Computed values

Ni3Pd2AuSe8 [R3m] was studied in r2SCAN, where its calculated band gap including spin-orbit coupling equals 0.00 eV.
orthorhombic Li₅(PO₄)F₂ [Amm2] was studied in r2SCAN, where its formation energy per atom equals -2.74 eV/atom.
Within r2SCAN+rVV10 with HSE06 band edges, orthorhombic RbO(001) covered by cubic RbGeI₃(110) is found to have a valence band offset ΔEv (positive if lower in RbO) of 0.32 eV and a conduction band offset ΔEc (positive if lower in RbO) of -2.82 eV.
rhombohedral Cs₂Pd₂Au [R3̄m] was studied in r2SCAN+rVV10, where its electric field gradient (EFG) Vzz at cesium nuclei equals -5.47 ×10²¹ V/m², its Cs quadrupolar asymmetry parameter ηQ equals 0.00, its magnitude of the Cs quadrupole coupling constant equals 0.454 MHz, its max. NQR freq. (Cs) equals 0.097 MHz, its electric field gradient (EFG) Vzz at palladium nuclei equals 7.60 ×10²¹ V/m² and its Pd quadrupolar asymmetry parameter ηQ equals 0.00.
Within r2SCAN, Co₅₀Fe₂₁Ta₁₇Nb₁₂ glass (remark: a learned potential made the glass) is found to have a mass density (ρ) of 10.5 g/cm3.
alpha-hydrogen iodate (absolute temperature 300 K) was studied in r2SCAN+rVV10, where its ω at 50% κph accumulation equals 48 cm^-1.
Ti substituting for Zr (site 1 of 2) in Zr3Ta4C7 [C2/m] (1 in 9) was studied in r2SCAN, where its DOS within ~0.4 eV of EF equals 0.259 states/eV per atom.
Within MACE-MPA-0 (machine-learned potential), monoclinic Mg₃ZnSi₂O₈ [Cm] (under uniaxial strain of +2% in the [001] direction) is found to have a lowest optical phonon frequency at Γ (imaginary shown as negative) of 71.93 cm^-1.
Within r2SCAN+rVV10, monolayer ZrSe3 on HfTe2 is found to have an unrelaxed work of separation W_sep of 0.258 J m⁻², an interfacial spacing of 3.58 Å, a contact work function of 4.85 eV and a vacuum level shift on adding the 2D layer of 0.0737 eV.
Within r2SCAN+rVV10 with HSE06 band edges, a titanium-for-vanadium substitution (Ti_V) in orthorhombic divanadium pentoxide [Pmmn] (in the growth environment that most promotes this defect) is found to have a defect formation enthalpy with the Fermi energy at midgap of 1.83 eV.
chalcostibite copper antimony disulphide was studied in r2SCAN + SOC (remark: The undoped crystal's own electrons and holes change the coefficient by 10 μV/K or more up to 10¹⁹ per cm³ at 900 K, and the second set's often at heavier doping and lower temperature too. Those values, of which some even have their sign reversed, hang on the gap, and on giving electrons and holes the same relaxation time. r2SCAN usually makes a gap too narrow), where its Seebeck coefficient at zero doping and 600 K with 1/τ(E) ∝ DOS(E) equals -590 μV/K and its Seebeck coefficient at zero doping and 900 K with 1/τ(E) ∝ DOS(E) equals -417 μV/K.
orthorhombic WInO₄ [Cmmm] was studied in PET-MAD-S 1.6 (machine-learned potential), where its lowest optical phonon frequency at Γ (imaginary shown as negative) equals 101.8 cm^-1.
Within HSEsol, Cs17LiPr18S36 [P3m1] (remark: 4f moments left out) is found to have a net spin moment of 0.00 Bohr magnetons per atom.
Within r2SCAN+SOC, the (311) surface of BaBi3 [Pm-3m] (4.6 Å film) is found to have a work function of 2.74 eV.
Within r2SCAN, delafossite LaCuO₂ [R3̄m] (absolute temperature 600 K) is found to have a cubic-to-harmonic force ratio in percent at classical thermal displacements of 28, a four-phonon share of heat-carrying phonon scattering in per cent of 29 and a coherences' conductivity κC as a percentage of total lattice thermal conductivity of 3.
rhombohedral bismuth diselenide [R3̄m] was studied in HSE12s, where its calculated bandgap equals 0.00 eV.
Within HSE06, vanadinite (Pb₅V₃O₁₂Cl) is found to have a calculated lowest direct bandgap of 4.12 eV, a calculated band gap including spin-orbit coupling of 3.68 eV and a calculated Eg^dir (with SOC) of 3.90 eV. In experiments on it, the band gap is 2.99 eV (powder, diffuse reflectance).
tetragonal Ta₂WAl [P4/mmm] was studied in HSE06 (remark: doubtful: it includes the strain energy of another functional's geometry), where its formation energy per atom equals -0.18 eV/atom.
Within r2SCAN, tetragonal Pd₆CuBi [P4/mmm] is found to have an elastic stiffness constant C11 of 187 GPa, an elastic stiffness constant C12 of 138 GPa, an elastic stiffness constant C13 of 148 GPa, an elastic stiffness constant C33 of 173 GPa, an elastic stiffness constant C44 of 59.0 GPa and an elastic stiffness constant C66 of 42.5 GPa.
Within PET-OMat-S (machine-learned potential), orthorhombic Sc₃Co₄Si₄ [Immm] (remark: without LO-TO splitting) is found to have a top zone-centre optical mode of 407 cm^-1.
Within r2SCAN, hexagonal LaPdAl [P6̄m2] is found to have a lattice constant a of 4.464 Å, a c lattice constant of 4.118 Å, a calculated density of 6.362 g/cm3 and a mean nearest-neighbour (NN) spacing of 2.818 Å.
Within r2SCAN+rVV10, tetragonal Sn₅SbTe₄ [I4/m] is found to have a ⟨q_Bader⟩(Sn) of 0.62 e, a ⟨q_Bader⟩(Sb) of -0.51 e and a ⟨q_Bader⟩(Te) of -0.65 e.
Sc2Zn3Al3 [Pmmm] was studied in r2SCAN, where its free-carrier plasma frequency equals 5.23 eV, its root mean square (RMS) electron velocity on the Fermi surface equals 6.41 ×10⁵ m/s, its bulk resistivity × electron mean free path equals 12.4 ×10⁻¹⁶ Ω m², its lowest plasma frequency ωp equals 4.77 eV, its largest intraband plasma frequency equals 5.55 eV and its best-axis ρλ equals 10.7 ×10⁻¹⁶ Ω m².
Within r2SCAN+rVV10, chalcopyrite AgInTe₂(001) with a rhombohedral RbLaO₂(0001) overlayer is found to have a work of separation W_sep of 0.555 J m⁻², a smallest cross-interface atomic separation of 2.07 Å and an interfacial dipole of -3.90 eV.